When a C-for-P substitution (C_{P}) in CaP (space group P-62m, no. 189) (Wyck. 2e, frac. coords 0 0 0.3, defect's lowest-energy growth limit) is calculated with r2SCAN with HSE06 band edges, the formation energy at the VBM for charge state +1 is 2.57 eV, the formation energy at the VBM for charge state 0 is 2.90 eV and the formation energy at the VBM for charge state -1 is 3.69 eV.
We ran r²SCAN on KAgHfSeS2 (space group P2_1/m, no. 11) and found that its band center ε_4p − E_VBM of occupied Se states is -2.68 eV, its S 3p electron count per atom (filled states) is 4.8 and its band center ε_3p − E_VBM of occupied S states is -3.39 eV.
We ran HISS on the (001) surface of CaCu2In (space group Pmma) (7.2 Å film) (remark: doubtful: it includes the strain energy of another functional's geometry) and found that its surface energy γ is 0.71 J/m^2.
When cubic Ge(100) with a cubic ZrN(100) overlayer is calculated with r2SCAN+rVV10, the shortest nearest-neighbour distance across the interface is 2.81 Å and the interface dipole is -2.58 eV.
We ran HSE06 on NaMgNiAtO6 (space group P312, no. 149) and found that its calculated lowest direct bandgap is 2.30 eV and its calculated E_g (with SOC) is 2.29 eV.
We ran r2SCAN+U on KCaPuF6 (space group P-31c, no. 163) and found that its abs(C_Q) for Ca is 2.76 MHz, its highest pure quadrupole resonance frequency of calcium is 0.591 MHz, its electric field gradient (EFG) V_zz at fluorine nuclei is 2.03 ×10²¹ V/m² and its (V_xx − V_yy)/V_zz at the F site is 0.54.
When monolayer GaTe on Ag(100) is calculated with r2SCAN+rVV10 with HSE06 band edges (remark: this method failed a lab check: a barrier's change between two contacts, against spectra), the Schottky barrier height for electrons is 0.465 eV and the Schottky barrier height for holes is 1.658 eV.
When BaMn2Ru4O11 (space group P63mc) is calculated with r²SCAN, the density is 6.74 g/cc, the decomposition energy ΔE_d (compound minus competing phases) is 27 meV atom⁻¹ and the cohesive energy E_c is 5.25 eV/atom.
When ordered La3SbTe0.5S1.5 (space group C2/m, no. 12) is calculated with r2SCAN+rVV10, the S 3p PDOS at E_F (states/eV/S atom) is 0.044.
We ran r²SCAN on Sr6Ge5N2 (space group Pmmn, no. 59) and found that its average on-site IFC (Sr) is 79 N/m, its average on-site IFC (Ge) is 119 N/m and its average on-site IFC (N) is 140 N/m.
When Tl3Cr2SbSe6 (space group C2/m, no. 12) is calculated with HSE06, the calculated lowest direct bandgap is 0.25 eV.
When ZrZn2Sn (space group P4_2/mmc, no. 131) is calculated with r²SCAN, the formation energy per atom is -0.36 eV/atom.
When Bi2Te2S (space group P21/m) is calculated with r2SCAN + SOC, the r2SCAN E_g w/ SOC is 0.09 eV. In the lab, Bi2Te2S (R-3m) shows a band gap of 0.22 eV (polycrystal, from the Seebeck coefficient against temperature).
When cubic BaO(100) with a cubic Ge(100) overlayer is calculated with r2SCAN+rVV10, the work of separation is 1.47 J/m^2, the shortest nearest-neighbour distance across the interface is 2.02 Å and the interface dipole is 3.68 eV.
We ran r²SCAN on Ba5Dy8Zn4O21 (space group I4/m, no. 87) and found that its strongest IR peak position is 326 cm-1, its absolute infrared intensity of the most intense band is 5946 km/mol, its infrared intensity sum is 27752 km/mol and its maximum polar-mode LO frequency ω_LO is 602 cm-1.
When C13H9Cl2N5OS2 (space group P-1, no. 2) is calculated with r2SCAN+rVV10, the d_NN(C–H) is 1.08 Å, the d_NN(C–O) is 1.21 Å, the d_NN(C–N) is 1.30 Å, the NN C–C separation is 1.38 Å, the d_NN(C–Cl) is 1.73 Å and the d_NN(C–S) is 1.73 Å.